First-principles data

HSE06 with spin–orbit coupling run on BaInGeF (P4/nmm, tetragonal) finished: ni at room temperature = 1.6e+20 per cm³, ni at 600 K = 2.3e+20 per cm³, ni at 900 K = 3e+20 per cm³
r²SCAN run on ZrTi7N8 (Fm-3m), dilute Al solute (remark: it replaces Zr; with a chemical potential of -2.88 eV for the replaced atom) finished: enthalpy of dissolution of the solute from its elemental form = -1.69 eV
r²SCAN run on (20-1) Ta2S3 surface (P2_1/m, monoclinic), half a plane of Ta termination above half a plane of S, S and 2 S and, on the other side, S termination above half a plane of S, half a plane of Ta and 2 Ta finished: surface energy γ̄ (mean of top and bottom surfaces) = 0.63 J/m2, isotropic part of the mean tensile surface stress = 0.2 N/m
r²SCAN run on In3AlP4 (P-43m, cubic) finished: n(In 5s) per atom summed over filled states = 1.0, indium 5s band centre (filled states only, valence band top at zero) = -5.86 eV, n(In 5p) per atom summed over filled states = 1.7, n(Al 3p) per atom summed over filled states = 1.7, n(P 3p) per atom summed over filled states = 3.9, phosphorus 3p band centre (filled states only, valence band top at zero) = -2.47 eV
r²SCAN+rVV10 run on Cs2NaAmBr6 (Fm-3m, cubic) finished: ΔE_hull = 3 meV atom⁻¹, energy of cohesion = 3.38 eV per atom, ρ = 4.62 g/cc, E_form (SOC) = -1.971 eV per atom
r²SCAN run on Sr2ZrO2S2 (I4/mmm) finished: mn* parallel to the (001) plane = 1.4 m₀, electron effective mass along [001] = 0.57 m₀
revM06 run on Mg2Cd8S6TeSe3 (Pm) finished: calculated band gap = 3.07 eV
r²SCAN+U run on Mn2Te3O8 (C2/c, monoclinic) finished: size of the spin moment per manganese atom with spin-orbit interaction included = 4.17 Bohr magnetons
r²SCAN run on Ag8Ga6Sn (R-3, rhombohedral) finished: Fermi-level DOS projected onto Ag 4d orbitals (per eV per Ag atom) = 0.054, Fermi-level DOS projected onto Ga 4s orbitals (per eV per Ga atom) = 0.096, Fermi-level DOS projected onto Ga 4p orbitals (per eV per Ga atom) = 0.40, Fermi-level DOS projected onto Sn 5s orbitals (per eV per Sn atom) = 0.093, Fermi-level DOS projected onto Sn 5p orbitals (per eV per Sn atom) = 0.41
HSE06 with spin–orbit coupling run on Zr2Pd2AlBi (I-42d, tetragonal) finished: undoped Seebeck coefficient α at 600 K (scattering rate ∝ DOS) = -543 uV/K, undoped Seebeck coefficient α at 900 K (scattering rate ∝ DOS) = -381 uV/K
r²SCAN run on Hf2Ir2Co2InGa (P-4m2, tetragonal), (001) in-plane biaxial strain of +1% finished: calculated band gap = 0.00 eV
r²SCAN+U+rVV10 run on (100) C6H12N2NiO6 surface (P2_1, monoclinic), H (out of CH2) termination above half a plane of H, OH (out of COH), C (out of COH), half a plane of H, CH (out of CH2), C, H and N finished: on-site magnetic moment μ of the outermost Ni atoms = 1.66 Bohr magnetons
r²SCAN+rVV10 with HSE06 band edges run on cubic tantalum carbide (100) on a monoclinic bismuth scandate (010) substrate (remark: this method failed a lab check: a barrier's change between two metals on one substrate) finished: Schottky barrier height for electrons = 0.502 eV, Schottky barrier height for holes = 3.08 eV
r²SCAN run on Zr4TiN5 (I4/m) finished: shear modulus G = 159 GPa, elastic modulus = 396 GPa
r²SCAN+rVV10 run on Sn2Te5 (C2/m, monoclinic) finished: interlayer sliding barrier = 6.26 meV Å⁻², interlayer slip barrier (harder-to-shear interface if there are two) = 6.26 meV Å⁻²
r²SCAN run on Fe3Co4Zn (Im-3m, cubic) finished: magnetic moment per atom = 1.88 μB/atom
HSE06 run on Ba3SnN (P6_3/mmc, hexagonal) finished: ρ = 5.20 g/cc, E_hull (compound itself excluded from the hull) = 38 meV atom⁻¹
HSE06 run on (010) LuBiO4 surface (C2/c, monoclinic), 2 O termination above Lu, from the bulk band edges finished: CBM depth below vacuum = 6.59 eV
r²SCAN+rVV10 run on Im-3m Cr(110) on Pm-3m RbAu(110) finished: shortest interatomic distance across the interface = 2.64 angstrom, interface dipole barrier = 2.42 eV
vdW-DF2 run on TiAl2 (Cmmm), +2.25% biaxial strain in the (100) plane finished: cell volume per atom = 17.2 Å³ per atom; vs measured: unstrained TiAl2 (Cmmm): volume 16.09 Å³/atom (diffraction)
HSE06 run on CsDy2Ag3Te5 (Cmcm, orthorhombic) (remark: 4f levels left out) finished: calculated band gap = 1.63 eV
r²SCAN run on TaNb (Nb content 25%) (Im-3m, cubic), random substitutional alloy finished: mean separation between nearest-neighbor tantalum atoms = 2.87 angstrom, average first-neighbour Ta–Nb interatomic distance = 2.86 angstrom, mean separation between nearest-neighbor niobium atoms = 2.84 angstrom
r²SCAN+rVV10 run on HgBi2F8 (C2/m) finished: orientationally averaged effective hole mass (harmonic average) = 1.625 m₀
r²SCAN run on (100) D03 triiron silicide surface, 2 Fe termination above FeSi and, on the other side, FeSi termination above 2 Fe finished: surface energy γ̄ (mean of top and bottom surfaces) = 2.26 J/m2, isotropic part of the mean tensile surface stress = 2.9 N/m